Crystal, Space group, Theory, Result, observed
scheelite gadolinium vanadate, -, r2SCAN, mean linear thermal expansion (100 K) 3.4 ppm/K; mean linear thermal expansion (200 K) 5.7 ppm/K; mean linear thermal expansion (300 K) 6.8 ppm/K; mean linear thermal expansion (400 K) 7.4 ppm/K; mean linear thermal expansion (500 K) 7.7 ppm/K; mean linear thermal expansion (700 K) 8.0 ppm/K, "GdVO4 (I41/amd): linear thermal expansion coefficient 6.06 10⁻⁶/K (303 to 1173 K, high-temperature powder XRD)"
AlSb, F-43m, r²SCAN+rVV10, mean linear thermal expansion (1000 K) 5.1 ppm/K; mean linear thermal expansion (1300 K) 5.2 ppm/K, -
fluorite-type barium fluoride, -, r2SCAN, mean linear thermal expansion (100 K) 11.0 ppm/K; mean linear thermal expansion (200 K) 16.5 ppm/K; mean linear thermal expansion (300 K) 18.0 ppm/K; mean linear thermal expansion (400 K) 18.6 ppm/K; mean linear thermal expansion (500 K) 18.8 ppm/K; mean linear thermal expansion (700 K) 19.1 ppm/K, -
MnFe15, "Pm-3m, #221", r2SCAN, mean linear thermal expansion (100 K) 6.8 ppm/K; mean linear thermal expansion (200 K) 11.4 ppm/K; mean linear thermal expansion (300 K) 12.9 ppm/K; mean linear thermal expansion (400 K) 13.5 ppm/K; mean linear thermal expansion (500 K) 13.8 ppm/K; mean linear thermal expansion (700 K) 14.3 ppm/K, -
CaZnSn, "P6_3mc, #186", r2SCAN, mean linear thermal expansion (100 K) 14.9 ppm/K; mean linear thermal expansion (200 K) 18.5 ppm/K; mean linear thermal expansion (300 K) 19.3 ppm/K; mean linear thermal expansion (400 K) 19.6 ppm/K; mean linear thermal expansion (500 K) 19.8 ppm/K, -
h-MnScO3, -, r²SCAN+U, mean linear thermal expansion (100 K) 2.0 ppm/K; mean linear thermal expansion (200 K) 5.5 ppm/K; mean linear thermal expansion (300 K) 7.3 ppm/K; mean linear thermal expansion (400 K) 8.2 ppm/K; mean linear thermal expansion (500 K) 8.7 ppm/K; mean linear thermal expansion (700 K) 9.1 ppm/K, -
chalcopyrite cadmium silicon arsenide, "I-42d, #122", r2SCAN, mean linear thermal expansion (100 K) 2.4 ppm/K; mean linear thermal expansion (200 K) 4.9 ppm/K; mean linear thermal expansion (300 K) 5.9 ppm/K; mean linear thermal expansion (400 K) 6.2 ppm/K; mean linear thermal expansion (500 K) 6.4 ppm/K; mean linear thermal expansion (700 K) 6.6 ppm/K, -
Ni2Mo3O8, P63mc, r²SCAN+U, mean linear thermal expansion (100 K) 1.1 ppm/K; mean linear thermal expansion (200 K) 3.6 ppm/K; mean linear thermal expansion (300 K) 5.0 ppm/K; mean linear thermal expansion (400 K) 5.8 ppm/K; mean linear thermal expansion (500 K) 6.2 ppm/K; mean linear thermal expansion (700 K) 6.6 ppm/K, -